Computed values

Formula & Symmetry & System & Functional & Computed band gap E$_{g}$ [eV] & experimental value \\
\hline
elpasolite cesium sodium yttrium fluoride & - & - & PBE & 6.89 & - \\
tetragonal TiBeN$_{2}$ & No. 122 & - & r2SCANh & 3.00 & - \\
rhombohedral Bi$_{2}$LiSbO$_{6}$ & No. 146 & - & HSE06 & 4.48 & - \\
tetragonal HgRb$_{2}$O$_{2}$ & No. 139 & - & GLLB-SC & 4.68 & - \\
rhombohedral AlBAs$_{2}$ & No. 160 & (0001)-plane biaxial strain: -0.75% & PBE & 0.44 & - \\
monoclinic lithium lanthanum orthosilicate & No. 14 & - & HSE06 & 6.72 & - \\
MgZn2O3 & P3m1 & +1.5% uniaxial strain along [0001] & GW (G₀W₀@PBE) & 2.60 & MgZn2O3 (alloy, P63mc): band gap = 3.99 eV (film, optical transmission) \\
rhombohedral Ga$_{2}$PAs & No. 166 & - & r2SCAN & 0.00 & GaP0.5As0.5 (alloy, F-43m): band gap = 2.05 eV \\